InBPSb [P-4m2] by PET-MAD-S 1.6 (machine-learned potential) => volume 20.9 Å³ per atom
Ba3Mn2As2Te2 [R-3m] by hybrid DFT (HSE06) => volume 33.2 Å³ per atom
CsScMnCl6 [P312] by DFT (r2SCAN) => volume 32.4 Å³ per atom
SrAlN [P4/nmm] by DFT (r2SCAN) => volume 18.7 Å³ per atom
Ca4CoHf5Ti5TaO28 [P1] by r2SCAN+rVV10 => volume 11.5 Å³ per atom
FrSeF6 [R-3m] by DFT (r2SCAN) => volume 19.3 Å³ per atom
LiY2Cu2 [P4/mbm], at 8 GPa by hybrid DFT (HSE06) => volume 19.3 Å³ per atom
Fe2SiP [Pmc21] by DFT (r2SCAN) => volume 11.7 Å³ per atom
TiIrZn2 [Pmmn] by DFT (r2SCAN) => volume 14.2 Å³ per atom
MgCdSSe [P3m1], pressurized to 8 GPa by PET-OMat-S (machine-learned potential) => volume 23.3 Å³ per atom
ordered In0.75Ga0.25As [I4/mmm], +0.8% biaxial strain parallel to (001) by DFT-PBEsol => volume 22.0 Å³ per atom
MgTe [Pm-3n] by r2SCAN+rVV10 => volume 41.4 Å³ per atom; vs measured: MgTe (P63mc): volume 32.42 Å³/atom (diffraction)
Ca6AgGa5 [Cmmm] by DFT (r2SCAN) => volume 24.4 Å³ per atom
NbNiSi [Imma] by rev-vdW-DF2 => volume 13.1 Å³ per atom
LaBiPdS5 [Pmc21] by r2SCAN+rVV10 => volume 21.1 Å³ per atom
Na6Nb8O15(PO4)5 [R32] by DFT (r2SCAN) => volume 12.8 Å³ per atom; vs measured: volume 12.78 Å³/atom (diffraction)